DFT results

AlIn$_2$N$_3$ [Cmc2$_1$] by hybrid DFT (HSE06) -> min[E$_{CB2}$(k) − E$_{CB1}$(k)] for k near the CBM (HSE06, up to 5 eV) 2.54 eV
AuCsTe$_2$Zn [Cmme] by BEEF-vdW -> formation energy from the elements -0.64 eV per atom
Ba$_2$CoO$_2$Te$_2$Zn [P3m1] by r²SCAN+rVV10 -> hole effective mass in the ab plane 2.0 m0
LaY3Si4 [Cm], Cm order with 39% unlike pairs by hybrid DFT (HSE06) -> calculated bandgap energy 0.00 eV
CdGe$_2$MgP$_4$ [I$\bar{4}$] by DFT (r2SCAN) -> average linear thermal expansion coefficient at room temperature 5.3 ppm/K, mean CLTE, 300 K to 1000 K 6.1 ppm/K, α$_L$ (full QHA, 300 K) 5.4 ppm/K, mode-averaged Grüneisen parameter ⟨γ⟩ at room temperature 0.69, thermal pressure coefficient at room temperature 1.1 MPa/K, volumetric expansion from zero-point vibrations relative to the static lattice 0.48 % of volume
As$_3$Ca$_3$NbO [Pnma] by DFT (r2SCAN) -> nearest-neighbour bond length d(Nb–O) 1.90 Å, nearest-neighbour bond length d(Ca–O) 2.36 Å, nearest-neighbour bond length d(Nb–As) 2.43 Å
TiWB [Fmmm] by DFT (r2SCAN) -> average interband dielectric loss factor ε″ over the 800–2500 nm band 30
Fe$_2$Ge$_3$ [Pcca] by DFT (r2SCAN) -> hydrostatic pressure coefficient of the energy gap 27.5 meV/GPa, calculated hydrostatic deformation potential of the gap (dE_g/dlnV) -2.98 eV, calculated derivative of the smallest direct gap with respect to ln V -2.67 eV, d ln M/d ln V 2.85, bulk modulus (K) 108 GPa
cubic rubidium hexachloroplumbate (111) with a β-MoTe$_2$(001) overlayer by r²SCAN+rVV10 (remark: this method failed a lab check: work of separation) -> work of separation (WoS) 0.28 J/m2
Cr [Im$\bar{3}$m], -1% biaxial strain in the (001) plane by DFT-PBEsol -> volume per atom 11.0 Å³/atom [experiment: unstrained Cr (Im-3m): volume = 11.99 Å³/atom (diffraction)]
Sr2ZnWO6 [I4/m] by hybrid DFT (HSE06) -> calculated bandgap energy 4.71 eV
Tb2Co2Al [Immm] by DFT (r2SCAN) -> T$_{MF}$ (4f moments excluded) 556 K, width of the magnon spectrum 710 meV